| Element | Electron affinity (eV) |
|---|---|
| copper | 1.24 |
| palladium | 0.56 |